DFT results

Heusler FeCo2In (Fm-3m) / DFT (r2SCAN) / mass per unit volume: 9.140 g/cm^3 / average nearest-neighbor distance: 2.572 Å / a: 5.941 Å / ⟨d⟩ from the In site to its 8 NNs: 2.572 Å; vs experiment: a = 5.716 Å (diffraction)
SrGe₄ (P3̄m1) / r2SCAN+rVV10 / mass per unit volume: 5.21 g/cm^3 / decomposition energy ΔEd (compound minus competing phases): 22 meV/atom / atomisation energy per atom: 3.97 eV atom⁻¹ / DOS at the Fermi level: 0.06 per eV per atom
Y2IrCu3 (R-3m) / DFT (r2SCAN) / mass per unit volume: 9.227 g/cm^3 / average nearest-neighbor distance: 2.731 Å / a: 5.132 Å / unit-cell edge length c: 13.27 Å / ⟨d⟩ from the Cu site to its 6 NNs: 2.598 Å
Ag2HgSiO4 (Fmm2) / r2SCAN+rVV10 / mass per unit volume: 7.48 g/cm^3 / decomposition energy ΔEd (compound minus competing phases): 81 meV/atom / atomisation energy per atom: 4.16 eV atom⁻¹
amorphous Si74Mg26 oxide / r2SCAN+rVV10 (remark: a learned potential made the glass) / mass density ρm: 2.421 g/cm^3 / Young's modulus E: 75.181 GPa / mean number of nearest neighbours around a cation: 4.114 / bond length averaged over all bonds: 1.732 Å / formation energy E_f: -2.956 eV atom⁻¹
Be₃Ge (P3̄), non-spin-polarized / DFT (r2SCAN) / mass per unit volume: 3.57 g/cm^3 / atomisation energy per atom: 3.68 eV atom⁻¹ / DOS at the Fermi level: 0.109 per eV per atom
1T-niobium ditelluride / vdW-DF3-opt2 / mass per unit volume: 7.33 g/cm^3 / decomposition energy ΔEd (compound minus competing phases): 42 meV/atom / DOS at the Fermi level: 0.73 per eV per atom; vs experiment: NbTe2 (C2/m): density 7.6 g/cm³
CdGaON (Pca2₁) / r2SCAN+rVV10 / mass per unit volume: 6.62 g/cm^3 / decomposition energy ΔEd (compound minus competing phases): 49 meV/atom / atomisation energy per atom: 3.98 eV atom⁻¹
ScPd2 (P6222) / r2SCAN+rVV10 / mass per unit volume: 8.75 g/cm^3 / decomposition energy ΔEd (compound minus competing phases): 41 meV/atom / atomisation energy per atom: 5.23 eV atom⁻¹ / DOS at the Fermi level: 0.45 per eV per atom
amorphous Al-Si-O-N (cation ratio Al:Si = 65:35, N/(N+O) = 0.37) / r2SCAN+rVV10 (remark: a learned potential made the glass) / dens.: 3.02 g/cm^3
Hf₄Pd₃Se (Im3̄m) / DFT-PBEsol / mass per unit volume: 12.99 g/cm^3 / decomposition energy ΔEd (compound minus competing phases): 220 meV/atom / DOS at the Fermi level: 1.03 per eV per atom
Sr₈ZnSn₂ (C2/m) / DFT (r2SCAN) / mass per unit volume: 3.76 g/cm^3
amorphous Si55Ca27Zr18 oxide / r2SCAN+rVV10 (remark: a learned potential made the glass) / mass density ρm: 3.158 g/cm^3 / Young's modulus E: 80.184 GPa / mean number of nearest neighbours around a cation: 4.973 / bond length averaged over all bonds: 1.999 Å / formation energy E_f: -3.222 eV atom⁻¹
Bi₂O₂(SO₄) (C2/c) / DFT (r2SCAN) / mass per unit volume: 7.68 g/cm^3 / decomposition energy ΔEd (compound minus competing phases): -44 meV/atom / atomisation energy per atom: 4.21 eV atom⁻¹
amorphous GaZrOx (Ga:Zr = 72:28) / r2SCAN+rVV10 (remark: a learned potential made the glass) / mass density ρm: 5.322 g/cm^3 / Young's modulus E: 123.606 GPa / mean number of nearest neighbours around a cation: 5.202 / bond length averaged over all bonds: 1.986 Å / formation energy E_f: -2.517 eV atom⁻¹
La₂Ni₂Te₅ (P6₃/mmc) / r2SCAN+rVV10 / mass per unit volume: 6.82 g/cm^3 / decomposition energy ΔEd (compound minus competing phases): 341 meV/atom / atomisation energy per atom: 4.22 eV atom⁻¹ / DOS at the Fermi level: 0.37 per eV per atom
SrIrV₂O₈ (P3̄m1) / DFT (r2SCAN) / mass per unit volume: 4.79 g/cm^3
Ba₂Al₂O₅ (Imma) / DFT (r2SCAN) / mass per unit volume: 5.54 g/cm^3
amorphous Co74Mo13Sc13 / DFT (r2SCAN) (remark: a learned potential made the glass) / dens.: 7.99 g/cm^3
Y4TiSb5 (R-3m) / r2SCAN+rVV10 / mass per unit volume: 6.00 g/cm^3 / decomposition energy ΔEd (compound minus competing phases): 28 meV/atom / atomisation energy per atom: 4.84 eV atom⁻¹ / DOS at the Fermi level: 0.18 per eV per atom
Lu₂AgHg (Fm3̄m) / r2SCAN+rVV10 / mass per unit volume: 12.15 g/cm^3 / decomposition energy ΔEd (compound minus competing phases): -1 meV/atom / atomisation energy per atom: 3.71 eV atom⁻¹ / DOS at the Fermi level: 0.60 per eV per atom
OsC₂O₂I₂ (Pbca) / r2SCAN+rVV10 / mass per unit volume: 4.98 g/cm^3 / atomisation energy per atom: 5.21 eV atom⁻¹
amorphous TaHfBaOx (Ta:Hf:Ba = 62:20:18) / r2SCAN+rVV10 (remark: a learned potential made the glass) / mass density ρm: 7.395 g/cm^3 / Young's modulus E: 83.304 GPa / mean number of nearest neighbours around a cation: 6.134 / bond length averaged over all bonds: 2.195 Å / formation energy E_f: -3.245 eV atom⁻¹
ThSiO4 (I41/amd) / DFT (r2SCAN) / mass per unit volume: 6.65 g/cm^3 / decomposition energy ΔEd (compound minus competing phases): -19 meV/atom / atomisation energy per atom: 7.29 eV atom⁻¹; vs experiment: density 6.7 g/cm³ (tetragonal, 298 K)